r2SCAN+rVV10 gives the Ni3Si(110)/TiSi(001) interface, lattice match 4 a work of interfacial separation of 4.13 J/m2, a minimum atom–atom distance between film and substrate of 2.15 Å and a Φ(Ni3Si) − Φ(TiSi) of 0.307 eV.
r2SCAN+rVV10 predicts that CrPSe3 (space group P21/m, no. 11) has a μ0M of 0.31 T.
r²SCAN predicts that TiGa4O8 (space group C2/m, no. 12) (at 600 K) has a κL,a of 2.6 W/(m·K), a b-direction phonon thermal conductivity kph of 8.1 W/(m·K) and a LTC along the c-axis of 3.4 W/(m·K).
PBE0-1/3 gives Na2InGaSe4 (space group I-4) (at 1 GPa) a computed minimum vertical band gap of 3.866 eV.
r²SCAN gives Sn4Pt4Ba3 (space group I-43m, no. 217) a formation energy from the elements of -0.82 eV atom⁻¹.
HSE06 + spin-orbit coupling gives wurtzite InP (space group P63mc, no. 186) a S (undoped, 900 K) of -614 μV/K.
r²SCAN predicts that BeNaSb (space group P4/nmm, no. 129) (remark: doubtful: two programs disagree under PBEsol) has an electron effective mass of 0.32 mₑ.
GGA-PBEsol predicts that Co2SrO3 (space group Cmmm, no. 65) (remark: doubtful) has a magnetic moment of 0.47 μB/atom.
r2SCAN+U gives UTlNaBr6 (space group P-31c, no. 163) an EFG Vzz (Na) of 0.07 ×10²¹ V/m², a sodium electric field gradient (EFG) asymmetry parameter of 0.00, a Na NQCC (absolute value) of 0.176 MHz, a highest Na NQR frequency of 0.088 MHz, an EFG Vzz (Tl) of -0.34 ×10²¹ V/m² and a thallium electric field gradient (EFG) asymmetry parameter of 0.00.
PET-OMat-S (machine-learned potential) predicts that ZnInGaSe3Te (space group P1) (P1 order with 67% unlike pairs) has a transverse elastic wave velocity in the polycrystal of 1.894 km s⁻¹ and a θD from the mean sound velocity of 204.5 K.
r2SCAN+rVV10 with HSE06 band edges predicts that a MgB4(001)/PdF4(010) stack has a band offset VBM(MgB4) − VBM(PdF4) of 2.76 eV and a band offset CBM(MgB4) − CBM(PdF4) of 0.476 eV.
r2SCAN+rVV10 with HSE06 band edges gives interstitial Cd in wurtzite CdS (space group P63mc) (remark: further charges may be stable) a FWHM at room temperature of the luminescence from hole capture by a centre of charge +1 of 0.40 eV.
HSE predicts that F on O's site next to Sr on Hf's site in monoclinic HfO2 (space group P21/c) (remark: the host may rearrange around F_O–Sr_Hf(+1)) has a (+1/−1) transition level above the valence band of 1.03 eV and a (+1/−1) transition level below the conduction band of 4.66 eV.
r2SCAN+U+rVV10 predicts that Zn2P2Se6 (space group C2/c, no. 15) has a computed min. direct gap of 1.99 eV.
r²SCAN predicts that SrBaSiO4 (space group P212121, no. 19) has a mean vibrational wavenumber of the Ba sublattice of 105 1/cm, a mean vibrational wavenumber of the Sr sublattice of 139 1/cm, a mean vibrational wavenumber of the Si sublattice of 590 1/cm and a mean vibrational wavenumber of the O sublattice of 426 1/cm.
r²SCAN gives ZnCuF6 (space group P-31c, no. 163) a volume of 11.1 Å³ per atom.
r2SCAN+rVV10 predicts that C20H20O6 (space group P-1, no. 2) has a volume of 9.0 Å³ per atom. In experiments on it, the volume is 9.52 Å³/atom (100 K, diffraction).
r²SCAN predicts that MoCoSrN3 (space group P21/c, no. 14) (remark: the magnetic order is undecided) has a maximum local magnetic moment of 1.41 Bohr magnetons and a μ0M of 0.00 T.
r2SCAN+rVV10 gives the CoPt(001)/SrWO4(001) interface a minimum atom–atom distance between film and substrate of 1.94 Å and a dipole potential step across the interface of 0.433 eV.
r²SCAN gives MgZr4N5 (space group I4/m) a lowest E_f (antisite pair) of 0.29 eV.
HSE gives URb3Cs2O6 (space group C2/m, no. 12) a max abs(m) in O atomic spheres of 0.15 Bohr magnetons.
r2SCAN with HSE06 band edges predicts that a vanadium self-interstitial in β-VAgO3 (space group Cm, no. 8) (in equilibrium with the phases into which the crystal would decompose) has an E_form at the VBM (q = +3) of -0.11 eV, an E_form at the VBM (q = +1) of 2.58 eV and an E_form at the VBM (q = 0) of 4.60 eV.
r2SCAN+U and HSE06 gives Ni3Sb4O6F6 (space group I-43m, no. 217) (remark: has imaginary modes) a frequency of the highest polar LO mode of 775 1/cm.
r2SCAN+rVV10 shifted to the HSE06 gap gives C16H20AuN4NaO4S6 (space group P-1, no. 2) a computed optical absorption onset relative to Eg of 0.00 eV, a direct absorption edge (α = 10 μm⁻¹) of 2.18 eV, a direct-transition absorption coefficient α(589 nm) of 0.00 per μm and a limiting efficiency of a 0.5-micrometre-thick solar cell based on the direct absorption spectrum of 19.2 %.